Simulation summary

RaGdFe₂O₅ (P4/mmm) by r2SCAN+U → main component Vzz of the EFG tensor at Ra 21.4 ×10²¹ V/m², quadrupole asymmetry parameter for radium 0.03, main component Vzz of the EFG tensor at Gd 1.34 ×10²¹ V/m², quadrupole asymmetry parameter for gadolinium 0.36, magnitude of the Gd quadrupole coupling constant 41.1 MHz, highest nuclear quadrupole resonance frequency of gadolinium 21.0 MHz
La3Au3Sb4 (I-43d), holes by HSE06+SOC → 600 K Seebeck coefficient when doped to 1e+18 carriers per cubic centimeter 652 uV/K, 600 K Seebeck coefficient when doped to 1e+19 carriers per cubic centimeter 467 uV/K, 600 K Seebeck coefficient when doped to 1e+20 carriers per cubic centimeter 273 uV/K, 600 K Seebeck coefficient when doped to 1e+21 carriers per cubic centimeter 105 uV/K
AlHF₂ (C2/c) by PET-OMAD-S (machine-learned potential) → transverse sound velocity vt of the polycrystalline aggregate 4.638 km s⁻¹, Debye temperature from elastic constants 686.0 K
half-Heusler titanium nickel stannide by r2SCAN (remark: without LO-TO splitting) → highest-frequency Γ mode without LO–TO splitting 252 cm-1; vs experiment: highest zone-centre phonon 255 cm⁻¹ (Raman spectroscopy)